Computed values

- InTaTe2O8 [Pca21]: r2SCAN meta-GGA calculated band gap Eg 2.92 eV
- MgPb3Cl8 [R-3m]: HSE06 hybrid DFT calculated band gap Eg 4.18 eV
- YAu2S4O16 [C2/m]: HSE06 hybrid DFT calculated band gap Eg 1.98 eV
- CeNa2Rb2S4 [C2/m]: HSE06 hybrid DFT calculated band gap Eg 2.14 eV
- Nb5Se4 [I4/m], +3% biaxial strain in (110), no Poisson relaxation: GFN1-xTB (tight binding) calculated band gap Eg 0.00 eV [observed: unstrained Nb5Se4 (I4/m): band gap = 0 eV (a metal, no gap)]
- CsNaVSe3 [Cmcm]: HSE06 hybrid DFT calculated band gap Eg 1.50 eV
- In2B2PSb3 [P-4m2]: HSE06 hybrid DFT (remark: doubtful) calculated band gap Eg 0.24 eV
- Hf2Ti2NbN5 [R-3m], +2.4% biaxial strain in the (0001) plane, other dimensions held: HSE06 hybrid DFT calculated band gap Eg 0.00 eV
- RuTi2Hf [P4/mmm]: HISS calculated band gap Eg 0.00 eV
- SrGeO3 [P21/c]: HSE06 hybrid DFT calculated band gap Eg 5.19 eV [observed: SrGeO3 (cubic perovskite, Pm-3m): band gap = 2.8 eV]
- Cs5HBr4 [I4/mmm]: HSE06 hybrid DFT calculated band gap Eg 3.82 eV
- Zr8NiPtGa2 [P422]: HSE06 hybrid DFT calculated band gap Eg 0.00 eV
- BaMgAl [I4/mmm], +2% uniaxial strain along [110]: HSE06 hybrid DFT calculated band gap Eg 0.00 eV
- AuFrS [Cmcm]: HSE06 hybrid DFT calculated band gap Eg 2.61 eV
- BiSrF5 [C2/c]: HSE06 hybrid DFT calculated band gap Eg 6.01 eV
- Ca4P2ClI [R-3m]: HSE06 hybrid DFT calculated band gap Eg 2.42 eV